First-principles data

Q: What does PBE give for rock salt BaS?
A: The calculated electronic band gap is 2.4 eV.
When BaS (Fm-3m) is measured, the band gap is 4.0 eV.

Task: estimate the PBE0@PBE result for a (001) slab of MgTa₂O₆ in P4₂/mnm, no. 136 (4.6 Å film).
Answer: calculated electronic band gap 4.4 eV
Experiment gives MgTa2O6 (P42/mnm) an optical gap of 4.28 eV (at an unstated temperature, from the absorption edge in transmission, on a single crystal).

Q: What does PW91 give for scheelite-type ZrSiO₄?
A: The calculated electronic band gap is 4.1 eV.
As measured, ZrSiO4 (body-centred tetragonal, I41/amd) has a band gap of 6.5 eV (approximate).

Q: What does HSEsol give for NaAu₂P in P4/nmm, no. 129?
A: The calculated electronic band gap is 0.0 eV.

Q: What does PBE give for LaYO₃ in P3̄m1, no. 164 (+0.5% biaxial strain in the (10-10) plane)?
A: The calculated electronic band gap is 4.0 eV.

Q: What does GLLB-SC give for HfPtSi in F4̄3m, no. 216 (-1.2% biaxial strain in the (001) plane)?
A: The calculated electronic band gap is 1.6 eV.

Q: What does HSE06 give for FePSe in P2₁/c, no. 14?
A: The calculated electronic band gap is 0.9 eV.

Q: What does r²SCANh give for CaLu₂HfO₆ in Pc, no. 7?
A: The calculated electronic band gap is 6.4 eV.

Q: What does HSE06 give for TiNF in Pmmn, no. 59?
A: The calculated electronic band gap is 1.7 eV.

Q: What does r2SCAN give for KBaBi in F4̄3m, no. 216?
A: The calculated electronic band gap is 1.1 eV.

Q: What does r2SCAN give for Sn₂S₃Se in Imm2, no. 44 (+2.4% uniaxial strain along [100], other dimensions held)?
A: The calculated electronic band gap is 1.2 eV.

Q: What does r²SCAN+U give for Mn₂V₅O₈ in C2, no. 5?
A: The calculated electronic band gap is 0.8 eV.

Q: What does PBE+D3 give for Cd₂SeTe in R3m, no. 160?
A: The calculated electronic band gap is 0.3 eV.

Q: What does r2SCAN give for a (010) slab of PtGe₂ in Pnnm, no. 58 (15.5 Å film)?
A: The calculated electronic band gap is 0.0 eV.
When bulk PtGe2 (Pnnm) is measured, the band gap is 0 eV (metallic, no gap).

Q: What does GW (G₀W₀@r²SCAN) give for Ba₂ScAlTe₅ in Cmc2₁, no. 36 (start: r²SCAN)?
A: The calculated electronic band gap is 2.2 eV.

Task: estimate the HSE06 result for K6Au2SiO4 in F-43m.
Answer: calculated electronic band gap 2.6 eV